First-principles data

crystal; symmetry; case; functional; remark; result; experiment
LaAsP (010); P2_1/c, No. 14; 13.4 Å slab; HSEsol+SOC; -; calculated band gap 0.0 eV; -
Ca3Pt2Ga4; C2/m; -; DFT-r2SCAN; -; "mean Bader charge (Ca) 1.40 e; mean Bader charge (Pt) -1.58 e; mean Bader charge (Ga) -0.26 e"; -
Ga3Al2PAs4; R3m; -; DFT-r2SCAN; -; lowest optical phonon at the zone centre (negative if imaginary) 49.10 cm⁻¹; -
GaBP2; I-42d, No. 122; -; DFT-r2SCAN; -; "shear modulus 95 GPa; Young's modulus 227 GPa"; -
thiospinel CuIr2S4; Fd-3m, No. 227; -; DFT-r2SCAN; -; "mean phonon frequency (Cu) 132 cm-1; mean phonon frequency (Ir) 131 cm-1; mean phonon frequency (S) 308 cm-1"; -
ZnAl2GeSb4 (211); I-42m, No. 121; -; DFT-r2SCAN; -; surface energy 0.6 J/m²; -
SrSi contact on Si (110), with segregated Ir; -; -; DFT-r2SCAN; -; interface energy 0.11 J/m²; -
Cu2PbO2; C2/c, No. 15; -; PET-MAD-S 1.6 (machine-learned potential); -; "lowest optical phonon at the zone centre (negative if imaginary) 32.21 cm⁻¹; mean lattice thermal conductivity at 300 K 2.923 W/(m K); mean lattice thermal conductivity at 300 K with a single isotope of each element 2.939 W/(m K)"; -
NaPd3H2; Cmmm, No. 65; -; DFT-r2SCAN; -; bulk modulus 113 GPa; -
Ca2MnIrO6; P21/c; -; r2SCAN+U; -; "sizes of spin moments (with spin-orbit coupling, Mn) 3.34 μB; sizes of spin moments (with spin-orbit coupling, Ir) 0.68 μB; sizes of spin moments (with spin-orbit coupling, O) 0.11 μB; net spin moment (with spin-orbit coupling) 2.16 μB per formula unit"; -
interfacial W_Mo in MoSi2(110)/Si(001); -; at a coverage of 1.12 × 10¹⁴ atoms cm⁻²; DFT-r2SCAN; "an idealized interface; this method failed its lab check"; "electron barrier 0.61 eV; hole barrier 0.17 eV"; -
ZnWO4; P2/c, No. 13; -1% uniaxial strain parallel to [010]; DFT-PBEsol; -; volume 11 Å³ per atom; unstrained ZnWO4 (P2/c): volume = 11.07 Å³/atom (293 K, diffraction)
InSb2Te4; R-3m, No. 166; 2D form, 2L; r2SCAN+D3(BJ); doubtful: two programs disagree under rev-vdW-DF2; cleavage energy 0.4 J/m²; -
Ba2Ag5Zn3; P-4m2, No. 115; -; DFT-r2SCAN; -; "field gradient Vzz (Ba) 1.87 ×10²¹ V/m²; field gradient's asymmetry (Ba) 0.53; quadrupole coupling size (Ba) 10.6 MHz; highest NQR line (Ba) 5.57 MHz"; -
FeRhSn; F-43m, No. 216; -; DFT-r2SCAN; -; calculated band gap 0.0 eV; -
Nb2PtZn3; P6_3/mmc, No. 194; -; DFT-r2SCAN; -; calculated band gap 0.0 eV; -
La3Mg7Ge4; C2/m, No. 12; -; DFT-r2SCAN; -; "plasma frequency 1.82 eV; rms Fermi velocity 3.13 ×10⁵ m/s; resistivity times mean free path 51.0 ×10⁻¹⁶ Ω m²; lowest plasma frequency 1.61 eV; highest plasma frequency 2.13 eV; resistivity times mean free path along best axis 38.9 ×10⁻¹⁶ Ω m²"; -
Hf3Co2RhGa3; P-62m, No. 189; -; DFT-r2SCAN; -; states at the Fermi level 0.65 per eV per atom; -
Bi2GeO5; Cmc2_1, No. 36; -; DFT-r2SCAN; -; "energy above hull 9 meV/atom; cohesive energy 4.36 eV/atom; density 8.09 g/cm³; formation energy with spin-orbit coupling -1.412 eV/atom"; -
SrCa2MnBr8; P2/m, No. 10; -; r2SCAN+U+rVV10; -; "energy above hull 39 meV/atom; density 3.76 g/cm³"; -
amorphous Mg11.9In11Sn9.7Zn9.7O57.6; -; -; DFT-r2SCAN; a learned potential made the glass; static dielectric constant 14.482; -
BaSrTi2N4; P4mm, No. 99; -; DFT-HSE06; -; "electronic permittivity 6.67; refractive index 2.58; birefringence 0.120; reflectance below the gap 0.195; electronic polarisability 19.1 Å³ per formula unit"; -
La4VOSe6; P6_3mc, No. 186; -; DFT-r2SCAN; -; "bulk over shear modulus 2.14; longitudinal sound speed 4.28 km/s; transverse sound speed 2.30 km/s; mean sound speed 2.57 km/s; Debye temperature 263 K; minimum lattice thermal conductivity 0.59 W/(m K)"; -
Sc3IrAg; Cmcm; -; DFT-r2SCAN; -; "states at the Fermi level per eV per atom of its element (Sc 3d) 0.59; states at the Fermi level per eV per atom of its element (Ir 5d) 0.24; states at the Fermi level per eV per atom of its element (Ag 4d) 0.081"; -
MnFeCo6; Amm2, No. 38; wavelength: 633, thickness: 10; r2SCAN, from the optical spectrum; -; plasma energy of the free electrons 6.66 eV; -
Au14GaGe; Amm2, No. 38; -; DFT-r2SCAN; -; "field gradient Vzz (Ga) -1.94 ×10²¹ V/m²; field gradient's asymmetry (Ga) 0.12; quadrupole coupling size (Ga) 8.01 MHz; highest NQR line (Ga) 4.01 MHz; field gradient Vzz (Ge) 1.76 ×10²¹ V/m²; field gradient's asymmetry (Ge) 0.14"; -
Sn2SeSO10; C2; at 6 GPa; DFT-r2SCAN; -; volume 13 Å³ per atom; -
La2YS3; P-3m1, No. 164; -; DFT-r2SCAN; -; "colour CIELAB (L*) 73; colour CIELAB (a*) 16; colour CIELAB (b*) 25; colour CIELAB (C*) 30"; -
Na2Ni3O7; P-1; -; r2SCAN+U; -; "electrons per atom (filled shells, Ni 3d) 7.9; band centre from the valence band top (filled shells, Ni 3d) -3.99 eV; electrons per atom (filled shells, O 2p) 4.9; band centre from the valence band top (filled shells, O 2p) -3.09 eV"; -
Ta2VTe2Se4; P3m1, No. 156; -; r2SCAN+rVV10; -; site moments (V) 1.16 μB; -
Ti3Te4; R-3m; -; rVV10; -; lowest optical phonon at the zone centre (negative if imaginary) 35.51 cm⁻¹; -
Mg2Sn9O13; C2/m, No. 12; Mössbauer hyperfine parameters of 119Sn; DFT-r2SCAN; -; mean isomer shift against CaSnO3 or SnO2 1.92 mm/s; -